Computed values

compound  symmetry  case  experiment  theory  volume [Å³/atom]
BaCaTl  I4mm  -  -  PBEsol  37.6
dhcp metallic silver  -  -3% equibiaxial strain in (0001)  unstrained Ag (P63/mmc): volume = 18.04 Å³/atom (diffraction)  PBEsol  16.0
AsCNaO  R3m  -  -  MS2  30.9
RbS4Sn  P21/c  -  -  r²SCAN+rVV10  27.9
F4GaNa  Cmcm  -  -  r2SCAN  12.9
Rb3Sb7  R-3  -  -  r²SCAN+rVV10  41.3
KCoF3 (potassium trifluorocobaltate(II))  Pm-3m  -  -  r²SCAN+U  13.4
As4Ba3In2  C2/c  -  -  r2SCAN  32.7
Pt2In3  P-3m1  -  -  r2SCAN  20.1
LiInCr4O8  F-43m  -  -  r²SCAN+U  10.7
chalcopyrite N2NaP  -  +3% equibiaxial strain in (001)  unstrained N2NaP (I-42d): volume = 10.78 Å³/atom (diffraction)  PET-OMAD-S (machine-learned potential)  11.1
Cl12PbZn4  P312  -  -  rev-vdW-DF2  23.2
wurtzite carborundum  -  at 5 gigapascals  SiC (P63mc) at ambient pressure: volume = 10.34 Å³/atom (diffraction)  PBEsol  10.1
cubic ceric oxide  -  -  volume = 13.19 Å³/atom (295 K, diffraction)  MS2  13.2
K4BaAs2  P-4m2  -  -  PBE  35.9
KTaO3  Pm-3m  -1% biaxial strain in the (001) plane  unstrained KTaO3 (Pm-3m): volume = 12.69 Å³/atom (298 K, diffraction)  PBE  12.6